## K2In2As3 in P21/c
r2SCAN+rVV10 results
centre of gravity of the occupied As 4s states with respect to the top of the valence band: -9.83 eV
arsenic 4p occupation number per atom: 3.9
centre of gravity of the occupied As 4p states with respect to the top of the valence band: -1.82 eV

## (HBr)2(Se2Br2) in P1
r2SCAN+rVV10 results
energy above the convex hull: 28 meV per atom
E_coh: 2.15 eV/atom
calculated density: 3.53 g/cm3

## Ra2CrTaO6 in Fm-3m
r2SCAN+U results
paramagnetic Curie–Weiss temperature: -91 K

## Ho2CoIn8 in P4/mmm, (101) slab, outermost layer a half layer of In, subsurface In and Ho
r2SCAN results
outward relaxation of surface In atoms relative to the slab center: -0.08 angstrom

## Li7Cu in Cmmm
r2SCAN results
frequency of the lowest Γ-point optical mode (negative values denote imaginary frequencies): 65.52 1/cm

## AgBiP2Se6 in R-3
r2SCAN+rVV10 results
mean atomic volume: 25.7 Å³ per atom
measured: volume 25.30 Å³/atom (293 K, diffraction)

## BZT (barium zinc tantalate)
r2SCAN results
Zn-site V_zz: -0.49 ×10²¹ V/m²
Zn quadrupolar asymmetry parameter η_Q: 0.00
magnitude of C_Q(Zn): 1.43 MHz
maximum zinc nuclear quadrupole resonance (NQR) frequency: 0.430 MHz
Ta-site V_zz: 3.00 ×10²¹ V/m²
Ta quadrupolar asymmetry parameter η_Q: 0.00

## CoZn in P4/mmm, double counting: fixed, bands: pbesol, kelvin: 600
PBEsol+DMFT at 600 K with a fixed double counting results
share of the density of states projected onto magnetic ions at the poorer gap edge in dynamical mean-field theory (0 if there is no gap or a wide band sets it): 0.00 %